First-principles data

Formula; Symmetry; Case; Functional; Remark; Electronic heat capacity coefficient γ [mJ/(mol K²)]; measured
Co1 Ni2 Pd1; P4/mmm, No. 123; -; PBEsol+DMFT; -; 100.80; -
Ga4 Mn1; Im-3m, No. 229; -; PBEsol+DMFT; -; 18.670; Sommerfeld coefficient = 9.15 mJ/(mol K²) (at low temperatures, by relaxation calorimetry, on several crystals glued together)
Heusler HfPd2Al; Fm-3m; -; PBEsol+DMFT; -; 5.360; -
Nb2 O12 Sc5; C2/m, No. 12; -; PBEsol+DMFT; -; 3.08; -
Co2Pd2Ni3; Cm; +4.5% shear strain between [010] and [100]; PBEsol+DMFT; doubtful: differences from other cells or methods may come from unequal k-meshes, smearings or other settings; 230.30; -
Hf1 Nb1 O6 Pb2; I4mm, No. 107; -; PBEsol+DMFT; -; 23.01; -
Co1 Ir1 Mg1 Zr1; F-43m, No. 216; (110)-plane biaxial strain: -1.5%; PBEsol+DMFT; -; 3.160; -
Al1 Ge1 Ni1; F-43m, No. 216; -; PBEsol+DMFT; -; 2.406; -